Th2Os2I in P-6m2 | PBE | theoretical density 11.34 g cm⁻³ | ΔE vs. competing phases 62 meV/atom | cohesive energy 6.60 eV atom⁻¹ | DOS at E_F 0.95 per eV per atom
rhombohedral PtAu in R-3m, #166 | revPBE | density of states within about 0.2 eV of the Fermi energy 0.573 states/eV per atom | average Fermi velocity 6.440 10⁵ m/s
hexagonal lanthanum oxysulphide | PET-OMAD-S (machine-learned potential) | bulk modulus B_0 94 GPa
(010) α-stannous sulfide surface, 8.1 Å film | PBE | surface energy σ 0.33 J m⁻²
orthorhombic GeHf2O6 in C222, #21, +1% biaxial strain in the (100) plane | PW91 (remark: doubtful) | hole effective mass m_h* harmonically averaged over directions 2.857 m_e
rhombohedral SnSb2Te4 in R-3m, #166, ultrathin sheet, 2 layers | LDA | cleaving energy 0.34 J m⁻²
szmikite (MnSO4·H2O) | r²SCAN+U | theoretical density 2.91 g cm⁻³ | ΔE vs. competing phases -17 meV/atom; vs experiment: density 2.95 g/cm³ (szmikite)
orthorhombic RbAgSe4 in P2_12_12_1, #19 | HSE06 | theoretical E_g 1.95 eV; vs experiment: band gap 1.58 eV (optical diffuse reflectance)